1. Al2TeSe (R3m): LDA hole effective mass mh* harmonically averaged over directions 0.296 m₀
2. Rh2Co5 (R-3m), Ir substituting for Co (site 1 of 3), 20% Ir: LDA electronic density of states near the Fermi level (within about 0.4 eV) 1.377 states/eV per atom, spin polarization ratio near the Fermi energy -18.43 %, total spin magnetic moment of the cell 6.596 μB, largest local magnetic moment (spin contribution) 1.650 μB
3. CaAuInGa (C2/m, #12): r²SCAN 44 component of the elastic stiffness tensor in Voigt notation 52.8 GPa, 55 component of the elastic stiffness tensor in Voigt notation 44.7 GPa, 66 component of the elastic stiffness tensor in Voigt notation 31.2 GPa, 15 component of the elastic stiffness tensor in Voigt notation -1.4 GPa, 25 component of the elastic stiffness tensor in Voigt notation 5.2 GPa, 35 component of the elastic stiffness tensor in Voigt notation 5.4 GPa
4. BaCa6Mg (R-3m): r²SCAN convex hull distance ΔE_hull 73 meV atom⁻¹, cohesive energy 1.98 eV/atom, crystallographic density Dx 1.97 g/cm3
5. Sr2MgSb2 (Cmc21, #36), conduction electrons: HSE06 + SOC peak thermoelectric power factor per relaxation time at 600 K for a thermopower magnitude of 100 μV/K or more 9.5 ×10¹⁰ W/(m K² s), peak thermoelectric power factor per relaxation time at 900 K for a thermopower magnitude of 100 μV/K or more 19 ×10¹⁰ W/(m K² s)
6. Ag3NbSe2S2 (Cmm2, #35), mobile holes (h⁺): r2SCAN + SOC 300 K Seebeck coefficient when doped to 1e+18 carriers per cubic centimeter 527 μV/K, 300 K Seebeck coefficient when doped to 1e+19 carriers per cubic centimeter 336 μV/K, 300 K Seebeck coefficient when doped to 1e+20 carriers per cubic centimeter 180 μV/K, 300 K Seebeck coefficient when doped to 1e+21 carriers per cubic centimeter 69 μV/K
7. CoMn (Pm-3m, #221): LAK (remark: doubtful) volume 12.9 Å3/atom
8. La20Al20O60 glass, Zn-for-Al substitution (Zn_{Al}): HSE06 (remark: this method failed its lab check; a learned potential made the glass) standard deviation of the (0/-1) charge transition level above the VBM across sites 0.12 eV
9. Ag4Au7Ge (P-1, #2): r²SCAN Vzz(Ge) 12.1 ×10²¹ V/m², EFG asymmetry (Ge) 0.29, magnitude of e²qQ/h at the Ge site 57.3 MHz, maximum germanium nuclear quadrupole resonance (NQR) frequency 9.48 MHz
10. α-quartz silica, Na interstitial (Na_{i}): PBE0 (remark: the host may rearrange around Na_i(-1)) (+/-) CTL above the VBM 7.18 eV
11. tetragonal ZrO2(001) with a ZnSe(100) overlayer: r2SCAN+rVV10 with HSE06 band edges barrier height for holes going from the film to the substrate 3.76 eV, barrier height for electrons going from the substrate to the film 0.413 eV
12. FeCo3Ge (P213, #198): r²SCAN volume 11.8 Å3/atom
13. solid ethanol (C2H6O) (Pc, #7): r2SCAN+rVV10 m*h (17° off [101]) 3.1 m₀, hole effective mass along the b axis 22 m₀, m*h (8° off [10−1]) 26 m₀
14. Hg3PaSe2Br6 (C2/m, #12): r2SCAN+rVV10 shifted to the HSE06 gap long-wavelength refractive index 2.71, ε_inf 7.35, n(589 nm) 2.79, long-wavelength Δn 0.799, double refraction for 589 nm light 1.394, photon energy at which the direct absorption coefficient reaches 1 μm⁻¹ 0.83 eV
15. CsCu3S2 (P-3m1, #164): PBEsol (remark: doubtful: two programs disagree under PBEsol) formation energy -0.51 eV/atom
16. FrNa2Bi (Pmmn, #59): r2SCAN+rVV10 convex hull distance ΔE_hull 0.0 meV atom⁻¹, crystallographic density Dx 4.86 g/cm3, energy of formation including the spin-orbit interaction -0.485 eV/atom
17. 95.3SiO2·4.7Sc2O3 glass: r²SCAN (remark: a learned potential made the glass) formation energy per atom (ΔEf) -2.945 eV/atom
18. NaV2O4 (Pmmn, #59): r2SCAN+U compression modulus 86 GPa
19. Tl2CdSnS4 (I-42m): r2SCAN+rVV10 11 component of the elastic stiffness tensor in Voigt notation 55.3 GPa, 12 component of the elastic stiffness tensor in Voigt notation 18.5 GPa, 13 component of the elastic stiffness tensor in Voigt notation 18.9 GPa, 33 component of the elastic stiffness tensor in Voigt notation 94.9 GPa, 44 component of the elastic stiffness tensor in Voigt notation 10.8 GPa, 66 component of the elastic stiffness tensor in Voigt notation 10.7 GPa
20. interface between Ti2Ga3 and ZnSe(001): r²SCAN interfacial energy γ 0.37 J/m^2
21. Eu(H2PO4)2·H2O (P-1, #2): r2SCAN+rVV10 convex hull distance ΔE_hull 15 meV atom⁻¹, cohesive energy 4.65 eV/atom, crystallographic density Dx 3.07 g/cm3
22. MgNb2O6(100) with an AlGa3N4(010) [wurtzite (11-20)] overlayer: r2SCAN+rVV10 with HSE06 band edges barrier height for holes going from the film to the substrate 1.84 eV, barrier height for electrons going from the substrate to the film 0.39 eV
23. LaPd2SnSb (P4/nmm, #129): r²SCAN La-5d N(EF) per eV per La atom 0.84, La-4f N(EF) per eV per La atom 0.11, Pd-4d N(EF) per eV per Pd atom 0.31, Sn-5s N(EF) per eV per Sn atom 0.047, Sn-5p N(EF) per eV per Sn atom 0.61, Sb-5s N(EF) per eV per Sb atom 0.098
24. LaGdO3 (P-3m1, #164), random mixed crystal: r²SCAN volume 15.3 Å3/atom
25. Ba4Ti3O10 (Fmm2), interstitial Ba: HSE06 (remark: further charges may be stable) (2+/+) CTL above the VBM 3.43 eV, (2+/+) CTL below the CBM 0.42 eV
26. SrBiCuSe3 (P21/m): r2SCAN shifted to the HSE06 gap + SOC calculated E_onset − Eg 0.36 eV, photon energy at which the direct absorption coefficient reaches 10 μm⁻¹ 2.10 eV, α at 589 nm (direct transitions only) 10 per μm, theoretical maximum power conversion efficiency of a 0.5 μm thick solar cell from direct absorption 23.7 %
27. rock-salt ZrN (Fm-3m), +4.5% shear strain between [001] and [110]: HSE06 calculated Eg 0.00 eV; vs experiment: unstrained ZrN (Fm-3m): band gap = 0 eV (a metal, no gap)
28. lanthanum chromium borate (LaCr3(BO3)4) (R32, #155): r2SCAN+U and HSE06 max. thickness-shear k² 9.0 %, max. e31,f (clamped film) 1.34 C/m², largest energy harvesting figure of merit e31,f²/ε 19.0 GPa
29. rhombohedral CrCl3 (R-3): HSE06 size of the largest magnetic moment inside any chromium atomic sphere 2.77 μB; vs experiment: ordered moment = 2.86 μB (for Cr, at 5.5 K, by neutron diffraction, on a single crystal)
30. YCu3Pd4O12 (Im-3): r2SCAN+U CIELAB lightness L* 69, color coordinate a* -2, CIELAB yellow-blue coordinate b* -3, chroma C* 4
31. RbHgAs(0001) surface (P63/mmc, #194): r2SCAN+rVV10 E_vac − EF 1.31 eV
32. Ti5Si4(001) on a BAs(100) substrate: r2SCAN+rVV10 (remark: this method failed a lab check: work of separation) work of separation per unit area 3.49 J/m^2